First-principles data

According to r2SCAN, AuRhF6 (R-3) (at 300 K) has a cubic anharmonic force as a percentage of the harmonic force at classical thermal displacements of 19, a % of heat-carrying phonon scattering from 4ph processes of 10 and a percentage contribution of tunneling to thermal conductivity of 6. According to r²SCAN+D3(BJ), a 2D sheet of monoclinic ZrMoSe<sub>4</sub> (Cm) (2 layers) has a cleaving energy of 0.44 J/m2. At the r2SCAN level, hexagonal Zr<sub>6</sub>BBi<sub>2</sub> (P-62m) shows a real part of the dielectric function at 633 nm of 2.9 and an ε<sub>2</sub> at 633 nm of 21. According to r²SCAN+rVV10, Bi3PSe3 (P21/m) has an effective hole mass for density of states calculations of 0.81 m₀, a N<sub>v</sub> at 300 K of 1.8e+19 cm^-3 and an energy separation between the two highest valence bands of 0.03 eV. At the r2SCAN level, wurtzite ZnO (P6<sub>3</sub>mc) (-1% uniaxial strain along [1-100]) shows a volume per atom of 11.8 Å³/atom. Experimentally, unstrained ZnO (P63mc) has a volume of 11.90 Å³/atom (293 K, diffraction). At the r2SCAN level, rhombohedral Ta<sub>2</sub>CrMn<sub>3</sub> (R-3m) shows a formation energy from the elements of -0.06 eV per atom. At the PBEsol level, a (1 0 0) slab of tetragonal LaZnRhGe<sub>2</sub> (I-4m2) (8.3 Å film) shows a density of electronic states g(E) within roughly 0.2 eV on either side of the Fermi level of 0.596 states/eV per atom. At the r²SCAN with HSE06 band edges level, a Li atom occupying a Ca lattice site in monoclinic SrCa<sub>4</sub>O<sub>5</sub> (C2/m) (site 4i at 0.4 0 0.6) shows a (-1/0) level relative to the valence band maximum of 0.88 eV and a (-1/0) level's depth below the conduction band minimum of 4.28 eV. According to HSE06+SOC, electrons in Ca5Te4Se (Immm) has a Seebeck coefficient S at T = 600 K and doping concentration 1e+18 cm⁻³ of -568 uV/K, a Seebeck coefficient S at T = 600 K and doping concentration 1e+19 cm⁻³ of -371 uV/K, a Seebeck coefficient S at T = 600 K and doping concentration 1e+20 cm⁻³ of -184 uV/K and a Seebeck coefficient S at T = 600 K and doping concentration 1e+21 cm⁻³ of -58 uV/K. At the r²SCAN+rVV10 level, monoclinic Cu<sub>2</sub>SiTe<sub>3</sub> (Cc) shows a max. principal κ<sub>L</sub> (300 K, BTE, r2SCAN) of 7.17 W/(m·K). According to r2SCAN, ZrO<sub>2</sub> with a largely disordered CaMo overlayer, with 2 interfacial O atoms per nm² (remark: a learned potential made the glass; this method failed its lab check) has an EWF of 3.581 eV. According to PBEsol+DMFT, a Bi atom occupying a Mn lattice site in tetragonal MnAl (P4/mmm) (6.25% Bi) has a long-time d-shell moment in the paramagnet (maximum over sites) of 2.637 μ_B and a max. d-shell μ<sub>inst</sub> of 3.010 μ_B. At the r2SCAN level, orthorhombic Au<sub>2</sub>SnSSe<sub>2</sub> (Cmc2<sub>1</sub>) shows a formation energy from the elements of -0.21 eV per atom. According to r²SCAN+rVV10, monoclinic GaAlSe<sub>3</sub> (Cc) (at 600 K) has a cubic anharmonic force as a percentage of the harmonic force at classical thermal displacements of 25, a % of heat-carrying phonon scattering from 4ph processes of 14 and a percentage contribution of tunneling to thermal conductivity of 4. According to RPA+ on HSE06's orbitals, interstitial Fe diffusion in bixbyite Sc<sub>2</sub>O<sub>3</sub> (+3 charge state, unpaired electrons: 5) (remark: this method missed its lab check) has a three-dimensional diffusion barrier of 1.74 eV. According to r2SCAN, orthorhombic Sc<sub>6</sub>Ir<sub>5</sub>Sn (Immm) has a number of electrons in occupied 5p states per Sn atom of 3.1 and an occupied Sn 5p band center relative to the Fermi level of -3.58 eV.